When the sodium bismuth neptunium selenide Na3BiNp2Se6 (C2/m, monoclinic) is calculated with r2SCAN+rVV10, the largest spin moment within a sphere is 3.74 μB.
We ran r2SCAN with spin–orbit coupling on ScSbTe3 (Pnma, orthorhombic) (remark: The undoped crystal's own electrons and holes change the coefficient by 10 μV/K or more up to 10¹⁸ per cm³ at 600 K and up to 10¹⁹ at 900 K, and the second set's often at heavier doping and lower temperature too. Those values hang on the gap, and on giving electrons and holes the same relaxation time. r2SCAN usually makes a gap too narrow. HSE06 gives these bands a gap of 0.95 eV) and found that its undoped Seebeck coefficient (a, 600 K) is 142 μV/K, its undoped Seebeck coefficient (a, 900 K) is 22 μV/K, its undoped Seebeck coefficient (b, 600 K) is -129 μV/K, its undoped Seebeck coefficient (b, 900 K) is -34 μV/K, its undoped Seebeck coefficient (c, 600 K) is -107 μV/K and its undoped Seebeck coefficient (c, 900 K) is -79 μV/K.
We ran r2SCAN+rVV10 shifted to the HSE06 gap on C4H10Cl4NbS2 (P21, monoclinic) and found that its calculated onset above band gap is 0.01 eV, its onset of direct absorption at 10 per μm is 4.16 eV, its direct absorption at 589 nm is 0.11 per μm and its efficiency of an ideal solar cell 0.5 μm thick by direct absorption is 6.6 %.
We ran r2SCAN0 on beta-SrCN2 and found that its volume is 17.1 Å³/atom. Experimentally, SrCN2 (R-3m) has a volume of 17.12 Å³/atom (293 K, diffraction).
When Zn0.4375Cd0.5625Se/MgS0.25Se0.75 on InP(001) is calculated with HSE06 with spin–orbit coupling, the electron barrier from the first layer into the second is 1.03 eV, the hole barrier from the first layer into the second is 0.910 eV, the calculated first layer's gap is 1.68 eV and the calculated second layer's gap is 3.62 eV.
We ran r2SCAN+rVV10 on amorphous Si37Ge27Te36 (remark: a learned potential made the glass) and found that its density is 4.492 g/cm³, its Young's modulus is 42.859 GPa, its mean coordination is 3.277, its mean bond length is 2.504 Å and its formation energy is 0.103 eV/atom.
We ran r2SCAN+U on the zinc vanadium oxide ZnV2O6 (Pbcn, orthorhombic) and found that its volume is 10.0 Å³/atom. In experiments on ZnV2O6 (C2), the volume is 11.07 Å³/atom (diffraction).
When orthorhombic Ba2P2O7 is calculated with DFT-r2SCAN, the rms displacement along one axis at 298 K (Ba) is 0.091 Å, the rms displacement along one axis at 298 K (P) is 0.085 Å and the rms displacement along one axis at 298 K (O) is 0.112 Å.
We ran r2SCAN+U on the yttrium manganese oxide YMnO3 (P21/c, monoclinic) and found that its distance to the next valence band of its spin is 0.01 eV.
We ran DFT-r2SCAN on intermetallic NbRhZn (P-62m, hexagonal) and found that its mean Bader basin volume (Nb) is 14.1 Å³, its mean Bader basin volume (Rh) is 18.0 Å³ and its mean Bader basin volume (Zn) is 13.0 Å³.
When Y6Mn2Ga (Immm) is calculated with DFT-r2SCAN, the largest spin moment within a sphere is 3.63 μB.
When In2Si2O7 (C2/m) is calculated with DFT-r2SCAN, the bulk over shear modulus is 2.47, the longitudinal sound speed is 7.24 km/s, the transverse sound speed is 3.71 km/s, the mean sound speed is 4.16 km/s, the Debye temperature is 541 K and the minimum lattice thermal conductivity is 1.6 W/(m K).